Computed values

[r2SCAN+rVV10] C12H20Cl2CuN4O12 in P-1: average Bader volume per N atom = 11.2 Å^3, average Bader volume per H atom = 6.0 Å^3, average Bader volume per Cu atom = 9.6 Å^3, average Bader volume per C atom = 8.2 Å^3, average Bader volume per O atom = 15.3 Å^3, average Bader volume per Cl atom = 5.5 Å^3
[PBEsol] AgHg2GaSe4 in I-42m: volume per atom = 26.5 Å³ per atom
[r2SCAN+U] ZrO2 in Pbcn: mass density = 5.48 g/cm³ [lab value: ZrO2 (baddeleyite, P21/c): density 5.69 g/cm³ (pigment, specific gravity)]
[PBEsol] Mg2SnGeAs4 in I-4: calculated minimum direct band gap = 0.594 eV
[r2SCAN] CrMn in Pm-3m: mean-field ordering temperature = 2220 K, Weiss temperature θW = -4260 K, magnon bandwidth W = 545 meV
[r2SCAN] Mg3Al7Si4O22 in Amm2: formation energy relative to the convex hull = 52 meV atom⁻¹, cohesive energy (E_coh) = 6.18 eV atom⁻¹, mass density = 3.25 g/cm³
[r2SCAN] hcp Zn: elastic stiffness constant C66 = 75.4 GPa [lab value: C66 63.6 GPa (single crystal, 295 K, ultrasonic pulse)]
[r2SCAN+D3(BJ)] HfVS4 in P-3m1, Lu substituting for Hf, 1 in 6: average DOS within approximately ±0.4 eV of the Fermi level = 0.456 states/eV per atom, electron spin polarization in an energy window around EF = 71.86 %, total spin magnetic moment of the cell = 6.138 μ_B, largest single-site spin moment (m_max) = 1.268 μ_B
[r2SCAN] LaMgSi in Pnma: electronic DOS at the Fermi energy = 0.48 per eV per atom
[optB88-vdW] ordered CdSe0.625Te0.375 in Pm, neutral Cd vacancy defect (site 4 of 8), 32-atom cell, from the pure elements (remark: doubtful: it includes the strain energy of another functional's geometry): E_f = 2.49 eV
[r2SCAN] HfAg3(011) surface in Pmmn: surface energy γ = 1.34 J m-2
[r2SCAN+rVV10] sulvanite-type Cu3TaTe4: ε(0) = 9.2
[r2SCAN] Lu3Mn3Ga2Si in P-62m: Lu-site Vzz = 8.28 ×10²¹ V/m², electric field gradient asymmetry η at the lutetium nucleus = 0.83, magnitude of e²qQ/h at the Lu site = 698 MHz, highest NQR transition frequency for Lu = 139 MHz, Mn-site Vzz = -2.96 ×10²¹ V/m², electric field gradient asymmetry η at the manganese nucleus = 0.85
[r2SCAN] CuPS3 in P42/mnm, at 300 K: phonon frequency below which 50% of the heat is carried = 38 cm^-1, phonon frequency below which 90% of the heat is carried = 61 cm^-1
[HSE06] CdBeS2 in I-42d, Al-on-Be substitution: donor level (+/0) above Ev = 3.47 eV, donor ionization energy (+/0) = 0.05 eV
[HSE06+SOC] Al0.125Ga0.875As0.5P0.5–GaAs heterointerface (substrate: In0.25Ga0.75P(001)): conduction-band offset (second layer minus the first layer) = -0.225 eV, valence-band offset (first layer minus the second layer) = -0.396 eV, calculated bandgap of the first layer = 2.025 eV, calculated bandgap of the second layer = 1.403 eV